First-principles data

At the r2SCAN+U level, tetragonal MnNbO₆Zr in P4₂nm shows a hole mass (in the ab plane) of 4.0 m_e and a hole mass (along c) of 10 m_e.
At the r2SCAN+rVV10 level, rhombohedral LaSb₂Y in R3̄m shows a permittivity at 633 nm (ε1) of 9.1 and a permittivity at 633 nm (ε2) of 10.
At the PET-MAD-S 1.6 (machine-learned potential) level, monoclinic Bi₃La₃SeTe₂Y₃ in Cm (at p = 2 GPa) shows a lowest optical phonon at the zone centre (negative if imaginary) of 40.64 cm⁻¹.
At the DFT-r2SCAN level, monoclinic Sc₅Se₂ in C2/c shows a permittivity at 633 nm (ε1) of -0.47 and a permittivity at 633 nm (ε2) of 12.
At the DD-RSH-CAM level, La at the Sr position in orthorhombic O₃Sr₂Zn in Pnma (direct coordinates 0.09 0.25 0.22, Wyckoff symbol 4c) shows a transition level above valence band (+1/0) of 5.75 eV and a transition level below conduction band (+1/0) of 0.03 eV.
At the DFT-r2SCAN level, cubic Ag₄F₁₂Rb₃ in Im3̄m shows a formation energy of -1.9 eV per atom.
At the rev-vdW-DF2 level, hexagonal MoSe₂Te₂Zr in P6̄m2 shows a density of states within about 0.2 eV of the Fermi level of 0.668 states/eV per atom.
At the DFT-r2SCAN level, orthorhombic Ca₂IrNiSn₄ in Amm2 shows a unscreened plasma energy of free electrons of 4.07 eV, a least unscreened plasma energy over polarisations of 3.62 eV, a lowest plasmon of 13.61 eV, a sunlight absorbed by an opaque piece of 46 %, a daylight through a 10 nm film of 29 % and a width of hyperbolic range of 0.00 eV.
According to r2SCAN+U, monoclinic F₁₂Tl₂V₃Zn in C2/m has a net spin moment (with spin-orbit coupling) of 7.00 μB per formula unit.
According to DFT (LDA), GeCu2O4 in C2/c has a largest spin moment on one atom of 0.000 μB. Experiment gives GeCu2O4 (I41/amd) an ordered moment of 0.89 μB (for Cu, 2 K, neutron powder diffraction).
According to r2SCAN+rVV10, monoclinic Ag₂CdSSe₃Sn in Cm has a bulk modulus of 53 GPa.
According to r2SCAN+rVV10, P63/mcm Sc5Si3(10-10) on P42/mnm SnO2(100) (remark: this method failed a lab check: work of separation) has a work of separation of 4.85 J/m².
According to DFT-r2SCAN, tetragonal CrMn₂NSb in P4/mmm (remark: metallic, and in good metals electrons carry most of the heat) has a bulk over shear modulus of 1.72, a longitudinal sound speed of 4.89 km/s, a transverse sound speed of 2.80 km/s, a mean sound speed of 3.11 km/s, a Debye temperature of 380 K and a minimum lattice thermal conductivity of 0.98 W/(m K).
At the DFT-r2SCAN level, the (12-30) surface of Y3MnAlS7 in P63 (ending in 2 S over S, from the bulk band edges) shows a surface ionization energy of 6.0 eV.
According to DFT (LDA), rhombohedral CrRbS₂ in R3m has a calculated band gap of 0.7 eV.
At the DFT-r2SCAN level, the 193Ir Mössbauer spectrum of TiIrAl3 in Pm-3m shows an isomer shift against Ir metal (Ir) of 0.42 mm/s.